- Bi₂Cu₂O₂TeSe in P4mm: r2SCAN + SOC (remark: The undoped crystal's own electrons and holes change the coefficient by 10 μV/K or more up to 10²⁰ per cm³ at 300 K, up to 10²⁰ at 600 K and up to 10²¹ at 900 K, and the second set's often at heavier doping and lower temperature too. Those values, of which some even have their sign reversed, hang on the gap, and on giving electrons and holes the same relaxation time. r2SCAN can close a real gap. HSE06 gives these bands a gap of 0.24 eV) ni at 300 K 1.7e+19 cm⁻³, ni at 600 K 6.1e+19 cm⁻³, ni at 900 K 1.3e+20 cm⁻³
- Rb₃Pb₂SnCl₉ in P3̄m1, 119Sn Mössbauer effect: r2SCAN+rVV10 isomer shift at Sn nuclei (CaSnO₃ or SnO₂ standard) 4.25 mm/s, Sn quadrupole splitting 0.13 mm/s, Vzz at the Sn nucleus -1.61 ×10²¹ V/m², asymmetry parameter of the electric field gradient at Sn 0.00
- TaRhPd₆ in I4/mmm: r²SCAN Fermi-level DOS including spin-orbit effects 0.73 per eV per atom
- LaMgNi10 in Pmmm: r²SCAN local magnetic moment on La -0.09 Bohr magnetons
- FeAuF6 in R-3: r2SCAN+U C15 -9.4 GPa
- B2 RbCl: HSE06 computed Eg^dir 6.59 eV, computed Eg (with SOC) 6.50 eV [measured: RbCl (NaCl type, Fm-3m): band gap = 8.2 eV; RbCl (rocksalt, Fm-3m): band gap = 8.2 eV (80 K, direct, Γ15(3/2)-Γ1 interband threshold, optical absorption)]
- C11b Cr₂Al: r2SCAN+rVV10 electronic density of states near the Fermi level (within about 0.2 eV) 0.780 states/eV per atom, Fermi velocity averaged over the Fermi surface 3.021 10⁵ m/s
- CsCeMnTe₃ in Cmcm: r2SCAN+rVV10 shifted to the HSE06 gap index of refraction for a-polarized light (589 nm) 2.49, refractive index along the b axis at 589 nm 2.30, c-axis refractive index at 589 nm 2.51
- Li8Al6Ti6TaNb9O50 in P1: r2SCAN, of the electrons alone, at long wavelengths index of refraction 2.137, birefringence 0.044
- Bi₃(TeO₆)(BO₃) in P6₃, substitutional cobalt impurity at the tellurium site: r2SCAN with HSE06 band edges (remark: further charges may be stable) full width at half maximum of the emission band at 300 K for hole capture at charge -3 0.48 eV
- CaLa₆Zn₂ in C2/m: r²SCAN ρ × λ (worst axis) 31.7 ×10⁻¹⁶ Ω m², spin polarization P of the electric current 6 %
- K₂PaNpO₆ in Fm3̄m: r²SCAN magnitude of the O quadrupole coupling constant 0.810 MHz, highest O NQR frequency 0.231 MHz
- diplatinum silicide on H-terminated diamond (111): r2SCAN with HSE06 band edges (remark: this method failed its lab check) Schottky barrier to the conduction band 4.73 eV, Schottky barrier to the valence band 0.56 eV
- CaMg₉Ga₃ in C2/m: r²SCAN average partial charge on calcium by Bader partitioning 1.30 e, average partial charge on magnesium by Bader partitioning 1.00 e, average partial charge on gallium by Bader partitioning -3.22 e
- HfTaSnC in P3̄m1: r²SCAN number of electrons in occupied 5p states per Sn atom 2.8, occupied Sn 5p band centre relative to EF -3.70 eV, number of electrons in occupied 2p states per C atom 3.3, occupied C 2p band centre relative to EF -4.56 eV
- CsTlHg₂Cl₆ in C2/c: r2SCAN+rVV10 atomic volume 31.5 A^3/atom
- NbPt₂ in Immm, +0.8% (001) biaxial strain: r²SCAN atomic volume 16.0 A^3/atom [measured: unstrained NbPt2 (Immm): volume = 15.60 Å³/atom (diffraction)]
- GdBe13 in Fm-3c, (110) surface, ending in half a plane of GdBe over Be: r²SCAN WF 3.81 eV
- LaRhIrP₂ in P4/nmm: r²SCAN intraband plasma frequency 3.20 eV, rms electron group velocity at EF 3.84 ×10⁵ m/s, λ × ρ0 19.8 ×10⁻¹⁶ Ω m², ωp,min 2.27 eV, largest principal value of ωp 3.58 eV, ρλ product along the best axis 16.2 ×10⁻¹⁶ Ω m²
- Rb2NaBiF6 in Fm-3m, holes: r2SCAN + SOC (remark: The holes are so heavy that they may hop rather than move in bands, which the calculation assumes) S (600 K, doping 1e+18 cm⁻³) 832 uV/K, S (600 K, doping 1e+19 cm⁻³) 634 uV/K, S (600 K, doping 1e+20 cm⁻³) 435 uV/K, S (600 K, doping 1e+21 cm⁻³) 232 uV/K
- 8H hexagonal perovskite LiBa₄Ta₃O₁₂: r2SCANh atomic volume 13.8 A^3/atom [measured: volume = 13.91 Å³/atom (diffraction)]
- Y₄ScAu₅ in P4/mmm: r²SCAN distance between the nearest scandium and gold atoms 2.95 Å, distance between the nearest yttrium and gold atoms 3.09 Å
- HfIrAl in F4̄3m: LDA atomic volume 18.7 A^3/atom
- stannite-type Cu₂CdGeTe₄ (001) on a silicon carbide (100) (F4̄3m) substrate: r2SCAN+rVV10 with HSE06 band edges valence-band offset (film minus the substrate) 2.06 eV, conduction-band offset (film minus the substrate) 0.360 eV